Calculated properties

1. cubic Ca(100)/orthorhombic Bi2TeO5(100) contact: r²SCAN+rVV10 with HSE06 band edges (remark: this method failed a lab check: a barrier's change between two metals on one substrate) n-type barrier height 0.894 eV, p-type barrier height 2.19 eV
2. KTlGeS3 (space group C2/m, No. 12): r²SCAN+rVV10 principal component of the electric field gradient at the germanium site 6.97 ×10²¹ V/m², (V_xx − V_yy)/V_zz at the Ge site 0.97, magnitude of the Ge quadrupole coupling constant 33.0 MHz, frequency of the uppermost Ge NQR line 5.06 MHz
3. MgGaAlTe2Se2 (space group P1, No. 1): r²SCAN+rVV10 and r²SCAN (remark: signs depend on the cell's orientation) piezoelectric modulus e21 0.02 C/m2, piezoelectric modulus e22 -0.03 C/m2, piezoelectric modulus e23 0.01 C/m2, piezoelectric modulus e24 -0.01 C/m2, piezoelectric modulus e25 0.10 C/m2, piezoelectric modulus e26 -0.01 C/m2
4. Ag5Cu3(PO4)4 (space group C2/c, No. 15): r²SCAN+U energy above the hull (EAH) 19 meV/atom, calculated density 5.36 g/cm³
5. Pb2CoTeO6 (space group R-3, No. 148), +3.6% axial strain in the [0001] direction: HSE12s calculated energy band gap 3.71 eV
6. NaNp2F9 (space group Pnma, No. 62): r²SCAN energy above the hull (EAH) 0.0 meV/atom, E_coh 5.34 eV per atom, calculated density 6.67 g/cm³, formation energy with SOC -3.867 eV per atom
7. Ti2CrIr2PdAl2 (space group P-4m2, No. 115): r²SCAN volume-normalised absorption cross-section of a small spherical particle in water over 400–700 nm 10 μm²/μm³, volume-normalised absorption cross-section of a small spherical particle in water over 700–1350 nm 5.5 μm²/μm³
8. InCrAsO6 (space group P42nm, No. 102): r²SCAN+U local magnetic moment on Cr 1.83 μ_B
9. Cd2ScSbO6 (space group R3, No. 146): r²SCAN stiffness matrix element C11 316 GPa, stiffness matrix element C12 146 GPa, stiffness matrix element C13 110 GPa, stiffness matrix element C33 203 GPa, stiffness matrix element C44 82.2 GPa, stiffness matrix element C14 -6.4 GPa
10. La2Ni7Al3 (space group P2/m, No. 10): r²SCAN atomic volume 15.2 Å3/atom
11. TiSnO4 (space group I-4m2, No. 119), +1.5% (001) biaxial strain: HSE06+BSE E_b (lowest direct exciton) 0.742 eV, energy of the first bright exciton 3.469 eV, 589 nm refractive index with excitonic contributions included 2.302
12. AgPdIn2Bi2 (space group F222, No. 22): PBEsol density of electronic states g(E) within roughly 0.2 eV on either side of the Fermi level 0.416 states/eV per atom
13. Zr2AgZn2 (space group P4/mbm): r²SCAN worst-axis resistivity scaling figure of merit ρ_0 × λ 29.8 ×10⁻¹⁶ Ω m²
14. hafnium disulfide (HfS2) (space group P63/mmc, No. 194): HSE06 with spin–orbit coupling thermopower S (undoped, T = 900 K) -150 uV/K
15. HfPSe (space group P4/nmm, No. 129): r²SCAN+rVV10 exfoliation energy per unit area 26.5 meV Å⁻², E_exf 56 meV/atom, Fermi-level DOS of the isolated layer 0.23 per eV per atom, work function of the layer 4.31 eV, layer thickness z_max − z_min from atomic coordinates 6.35 angstrom
16. Ta3Ru4Al (space group R-3m, No. 166), (11-20) facet, thickness t = 6.6 Å: PBEsol density of electronic states g(E) within roughly 0.2 eV on either side of the Fermi level 0.606 states/eV per atom
17. C16H14Cl2CuN4S2 (space group P21/c, No. 14): r²SCAN+rVV10 shifted to the HSE06 gap principal refractive index at 589 nm (19° from a) 1.82, n_b(589 nm) 1.88, n(589 nm) at 13° from c 1.99
18. Y3IrAl3SnSi (space group P-6, No. 174): r²SCAN volume-normalised absorption cross-section of a small spherical particle in water over 400–700 nm 10 μm²/μm³, volume-normalised absorption cross-section of a small spherical particle in water over 700–1350 nm 3.4 μm²/μm³
19. NiVAsO6 (space group P-31c, No. 163): HSE06 calculated direct band gap 2.77 eV
20. Ba2SrGe6 (space group Immm, No. 71): r²SCAN (remark: metallic, and in good metals electrons carry most of the heat) ratio of bulk modulus to shear modulus 2.05, longitudinal wave velocity 3.53 km/s, transverse wave speed c_T 1.92 km/s, average acoustic velocity 2.14 km/s, θ_D 204 K, minimum lattice thermal conductivity 0.42 W/mK
21. Ru(11-20)/1L WSe2 junction: r²SCAN+rVV10 unrelaxed work of separation W_sep 1.452 J m⁻², interfacial spacing 2.272 angstrom, WF of the contact 4.442 eV, vacuum level with the sheet relative to that without it -0.131 eV
22. Fe5Co4 (space group I4/mmm): r²SCAN formation energy from the elements -0.15 eV per atom
23. Ta4Rh5Ga (space group Pmmm, No. 47): r²SCAN Re(ε) at 633 nm 1.3, ε″(633 nm) 25
24. nickel arsenate (Ni3(AsO4)2) (space group Cmce, No. 64): r²SCAN+U stiffness matrix element C44 73.4 GPa, stiffness matrix element C55 84.7 GPa, stiffness matrix element C66 70.7 GPa
25. lithium metaplumbate (Li2PbO3) (space group C2/c, No. 15): r²SCAN shifted to the HSE06 gap static index of refraction (electronic only) 2.14, electronic part of the relative permittivity (ε_el) 4.56, real refractive index (589 nm) 2.26, double refraction at long wavelengths 0.038, birefringence (λ = 589 nm) 0.043, absorption threshold for vertical transitions at α = 1 μm⁻¹ 2.85 eV
26. Y5Pa2O12 (space group C2/m): r²SCAN energy above the hull (EAH) 240 meV/atom, E_coh 7.23 eV per atom, calculated density 6.42 g/cm³, formation energy with SOC -3.689 eV per atom
27. Ta2BeC (space group P63/mmc, No. 194): r²SCAN atomic volume 13.0 Å3/atom
28. ytterbium oxychloride (YbOCl) (space group R-3m, No. 166), absolute temperature 300 K: r²SCAN+rVV10 percentage ratio of third-order to harmonic forces under classical thermal sampling 15, 4ph percentage of the scattering rate of heat-carrying modes 4, 100 × κ_C/(κ_P + κ_C) 0.00
29. TiH2 on top of 6H-SiC(0001): r²SCAN with HSE06 band edges (remark: this method failed its lab check) n-type barrier height 0.21 eV, p-type barrier height 2.70 eV
30. B1 lead telluride, point defect Sb(Te), in the growth environment that most promotes this defect: r²SCAN+rVV10 with HSE06 band edges ΔH_f (E_F = E_VBM + E_g/2) 0.13 eV
31. cubic gallium nitride, +1.5% axial strain in the [111] direction: WC atomic volume 11.9 Å3/atom; vs measured: unstrained GaN (P63mc): volume 11.52 Å³/atom (diffraction)
32. NaSr3SbO6 (space group R-3c): r²SCAN closest Sb–O contact distance 2.01 angstrom, closest Na–O contact distance 2.39 angstrom, closest Sr–O contact distance 2.52 angstrom